{"compound": "rhombohedral PbO", "space_group": "R-3", "method": "PBE, averaged at 300 K", "avg. m_h* [m_e]": 1.557}
{"compound": "monoclinic BeGeF4", "space_group": "P21", "method": "r²SCAN", "V/N [Å³ per atom]": 13.4}
{"compound": "tetragonal ScInN2", "space_group": "P-4m2", "system": "-1.2% uniaxial deformation along [001]", "method": "GGA-PBE", "V/N [Å³ per atom]": 15.3}
{"compound": "monoclinic Y4OsBr4", "space_group": "C2/c", "method": "r²SCAN", "heat of formation [eV atom⁻¹]": -1.48}
{"compound": "orthorhombic Rb2PtTe2", "space_group": "Immm", "method": "GGA-PBE", "magnetic moment per atom [μB/atom]": 0.00}
{"compound": "rhombohedral TlSbTe2", "space_group": "R-3m", "lab value": "volume 32.93 Å³/atom (diffraction)", "method": "PET-OMAD-S (machine-learned potential)", "V/N [Å³ per atom]": 32.2}
{"compound": "orthorhombic Cs2LiCl3", "space_group": "Cmcm", "method": "a symmetry test for polarity (on r²SCAN+rVV10's structure)", "ideal switching field [MV/cm]": 0.0}
{"compound": "Bi2O2S", "space_group": "I4/mmm", "method": "GGA-PBE", "lattice parameter along the a axis [Å]": 3.871, "c [Å]": 12.14, "mass density [g/cc]": 8.799, "mean NN distance [Å]": 2.511, "shortest interatomic distance [Å]": 2.328}
{"compound": "tetragonal Na6ZrO5", "space_group": "I4mm", "method": "r²SCAN", "lattice contribution to the thermal conductivity at 300 K, maximized over direction (Boltzmann equation, r2SCAN functional) [W/mK]": 3.72, "phonon mean free path at 50% cumulative lattice thermal conductivity at 300 K (BTE, r2SCAN) [nm]": 20.8, "average LTC at 300 K excluding isotope scattering, from r2SCAN Boltzmann transport calculations [W/mK]": 3.72, "r2SCAN BTE 4ph share of heat-carrying phonon scattering at T = 300 K [%]": 8}
{"compound": "NaTiS2", "space_group": "R-3m", "method": "r²SCAN", "calculated minimum direct energy gap [eV]": 0.63}
{"compound": "rhombohedral CsNa(N3)2", "space_group": "R-3m", "method": "r²SCAN", "mass density [g/cc]": 2.50, "formation energy with respect to competing phases [meV atom⁻¹]": 64, "cohesive energy of the solid [eV atom⁻¹]": 3.91}
{"compound": "GaAs containing 10^20.3 Be atoms/cm³, grown at 600 °C and anion richness 0.7 (0 = anion-poor, 1 = anion-rich)", "method": "VASP (PBEsol)", "common logarithm of the number of holes per cubic centimeter": 20.30, "supersaturation Δμ [eV]": -0.196}
{"compound": "cubic RbEuCl3", "space_group": "Pm-3m", "method": "DFT-LDA", "absorption length at 30.4 nm (TDDFT) [nm]": 55.3, "absorption length at 58.4 nm (TDDFT) [nm]": 12.1, "30.4 nm reflectivity calculated with time-dependent DFT [%]": 0.46, "58.4 nm reflectivity calculated with time-dependent DFT [%]": 4.6, "optical penetration depth at 30.4 nm divided by that at 58.4 nm": 4.6}
{"compound": "Rb2NiF6", "space_group": "Fm-3m", "method": "r²SCAN", "magnetic moment per atom [μB/atom]": 0.00}
{"compound": "trigonal PbAs2O6", "space_group": "P-31m", "method": "GGA-PBEsol", "remark": "doubtful; without LO-TO splitting", "maximum zone-center phonon frequency (no LO-TO splitting) [cm^-1]": 713}
{"compound": "K3Cu4Se4", "space_group": "C2/m", "method": "r²SCAN", "V/N [Å³ per atom]": 23.5}